DFT results

[MACE-MPA-0 (machine-learned potential)] pyrochlore Lu₂V₂O₇ (Fd-3m, No. 227), at 3 GPa: minimum optical phonon frequency ω_min at the Γ point (imaginary modes negative) = 54.82 cm^-1
[HSE06] Ga3AlBP5 (R3m), -2.25% uniaxial strain along [11-20], other dimensions held: minimum optical phonon frequency ω_min at the Γ point (imaginary modes negative) = 63.66 cm^-1
[PBEsol] HfZrLiZn (P4mm, No. 99): minimum optical phonon frequency ω_min at the Γ point (imaginary modes negative) = 99.90 cm^-1, phonon-induced electrical resistivity parallel to the basal plane at 300 K = 49.83 μΩ·cm, ρc (phonon-limited, 300 K) = 45.68 μΩ·cm, e-ph coupling constant = 0.561, average distance an electron travels between collisions at 300 K = 2.776 nm
[PBEsol] Cs2PbSe2O8 (R-3m): minimum optical phonon frequency ω_min at the Γ point (imaginary modes negative) = -35.45 cm^-1, relative permittivity εr (electronic contribution, averaged over directions) = 3.384, static refractive index n(0) averaged over directions = 1.839, extraordinary minus ordinary refractive index = -0.084
[LDA] zinc telluride (ZnTe) (P6₄22, No. 181), -1.2% biaxial strain in the (11-20) plane: minimum optical phonon frequency ω_min at the Γ point (imaginary modes negative) = 44.32 cm^-1
[SG4] Ti₃SnC (Pm-3m, No. 221): minimum optical phonon frequency ω_min at the Γ point (imaginary modes negative) = 171.1 cm^-1
[PBEsol] MnCuAl (P4/nmm, No. 129): minimum optical phonon frequency ω_min at the Γ point (imaginary modes negative) = 141.4 cm^-1
[PET-OMAD-S (machine-learned potential)] CaCu₂SiS₄ (I-42m, No. 121): minimum optical phonon frequency ω_min at the Γ point (imaginary modes negative) = 64.95 cm^-1
[HISS] CaPdCu₄ (F-43m, No. 216), on the lattice of CaPdAg4: minimum optical phonon frequency ω_min at the Γ point (imaginary modes negative) = -53.79 cm^-1
[PBEsol] CsSr₂SbO (P4/mmm, No. 123): minimum optical phonon frequency ω_min at the Γ point (imaginary modes negative) = -90.11 cm^-1
[r2SCAN] CaHAs (Pnma, No. 62): minimum optical phonon frequency ω_min at the Γ point (imaginary modes negative) = 76.05 cm^-1
[PET-MAD-S 1.6 (machine-learned potential)] AuCuF6 (R-3), +4.5% shear strain between [0001] and [11-20]: minimum optical phonon frequency ω_min at the Γ point (imaginary modes negative) = 87.83 cm^-1
[r2SCAN+D3(BJ)-ATM] Ca₄AsSeSCl (I-4m2, No. 119): minimum optical phonon frequency ω_min at the Γ point (imaginary modes negative) = 94.87 cm^-1, relative permittivity εr (electronic contribution, averaged over directions) = 5.311, static refractive index n(0) averaged over directions = 2.305
[PET-OMAD-S (machine-learned potential)] Mg₂Y₃Sn (P-3m1, No. 164): minimum optical phonon frequency ω_min at the Γ point (imaginary modes negative) = 77.10 cm^-1
[PET-OMAD-S+D3(BJ) (machine-learned potential)] ScBrI2 (C2/m): minimum optical phonon frequency ω_min at the Γ point (imaginary modes negative) = 40.19 cm^-1
[PBEsol] YAsV₂O₈ (I-4m2, No. 119): minimum optical phonon frequency ω_min at the Γ point (imaginary modes negative) = -202.8 cm^-1, relative permittivity εr (electronic contribution, averaged over directions) = 5.895, static refractive index n(0) averaged over directions = 2.428, extraordinary minus ordinary refractive index = 0.335
[r2SCAN] Ir₂PtNiAl₂ (P4mm, No. 99), on the lattice of Co2PtNiAl2: minimum optical phonon frequency ω_min at the Γ point (imaginary modes negative) = 105.2 cm^-1
[PET-OMAD-S (machine-learned potential)] BaGa₂S₂Se₂ (Cccm, No. 66): minimum optical phonon frequency ω_min at the Γ point (imaginary modes negative) = 36.36 cm^-1, isotropic average of the lattice thermal conductivity tensor at 300 K = 2.230 W m-1 K-1, directionally averaged lattice thermal conductivity at 300 K without isotope scattering = 2.265 W m-1 K-1
[r2SCAN] BaAgZn₂Ga (Imm2, No. 44): minimum optical phonon frequency ω_min at the Γ point (imaginary modes negative) = 40.74 cm^-1
[HSE06] LiTl₄Br₃I₂ (C2/m, No. 12): minimum optical phonon frequency ω_min at the Γ point (imaginary modes negative) = -113.8 cm^-1
[HSE06] CsRbSn2O3 (R-3m): minimum optical phonon frequency ω_min at the Γ point (imaginary modes negative) = 44.61 cm^-1
[r2SCAN] 2H-SiC (P63mc), +0.8% biaxial strain in the (11-20) plane: minimum optical phonon frequency ω_min at the Γ point (imaginary modes negative) = 270.1 cm^-1, relative permittivity εr (electronic contribution, averaged over directions) = 6.629, static refractive index n(0) averaged over directions = 2.575; vs expt.: unstrained SiC (2H, P63mc): refractive index 2.6686 (at 500 nm); unstrained SiC (P63mc): electronic permittivity 6.51 (in the basal plane, long-wavelength limit of Cauchy fit to measured indices)
[LDA] ω-niobium (P6/mmm, No. 191), +3% uniaxial strain along [1-100]: minimum optical phonon frequency ω_min at the Γ point (imaginary modes negative) = -170.8 cm^-1
[MACE-MPA-0+D3(BJ) (machine-learned potential)] hydrogen (H) (I4/mmm, No. 139), at 1 GPa: minimum optical phonon frequency ω_min at the Γ point (imaginary modes negative) = 223.8 cm^-1